According to HISS, Pb3SnZnTe5 in R3m, no. 160 (remark: doubtful: the gap is so narrow that the bands may be crossed or inverted) has a calculated direct band gap of 0.776 eV. At the evGW0@r²SCAN level, Mg6GeO8 in Fm-3m (at 6 GPa) shows a calculated direct band gap of 7.764 eV. At the DFT-r2SCAN level, a (010) slab of Pb3Zn2S2Te3 in Cm, no. 8 (film 4.1 angstroms in thickness) shows a calculated direct band gap of 2.002 eV. At the r²SCAN+D3(BJ) level, YHBrI in P63mc, no. 186 (P = 2 GPa) shows a calculated direct band gap of 3.702 eV. According to HSE03, Al6PAs5 in P3m1, no. 156 (using the Ga6PAs5 cell parameters) has a calculated direct band gap of 2.405 eV. At the HSE12 level, In3Ga3P5As in P3m1 shows a calculated direct band gap of 1.332 eV. According to DFT-PBEsol, Ba4Sn3O10 in I4/mmm, no. 139 has a calculated direct band gap of 1.838 eV. At the GW (G0W0 from PBEsol) level, MgZn5Te6 in P3m1, no. 156 (ε_biax = -1.6% in the (10-10) plane) shows a calculated direct band gap of 2.233 eV. According to DFT-HSE06, Sc2Se3 in Fddd (+3% uniaxial strain along [001]) has a calculated direct band gap of 1.440 eV. In the lab, unstrained Sc2Se3 (Fddd) shows a band gap of 2.13 eV. At the rev-vdW-DF2 level, GaAlTe3 in Cmc21 shows a calculated direct band gap of 0.697 eV. At the HSE12 level, a (010) slab of LiC2HO2 in P-1, no. 2 (film 9.4 angstroms in thickness) shows a calculated direct band gap of 5.227 eV. According to r²SCAN+D4, SiO2 in P6322, no. 182 (-0.8% strain applied along the [0001] axis) has a calculated direct band gap of 6.220 eV. When unstrained SiO2 (P42/mnm) is measured, the optical gap is 8.75 eV (single crystal, 290 K, optical absorption threshold). At the DFT-HSE06 level, BaSr2ZrSn2O9 in P3m1, no. 156 shows a calculated direct band gap of 5.078 eV. According to DFT-HSE06, Ca2AuO2Cl in R-3m, no. 166 (ε_biax = -2% in the (0001) plane) has a calculated direct band gap of 3.979 eV, an energy difference ΔE with respect to the unstrained lattice of 6.330 meV/atom and a mean in-plane stress (negative in compression) of -2.719 GPa. At the WC level, KTlPb2Br6 in R3, no. 146 shows a calculated direct band gap of 2.391 eV. According to r²SCANh, ZnCN2 in I-42d, no. 122 (P = 4 GPa) has a calculated direct band gap of 5.123 eV.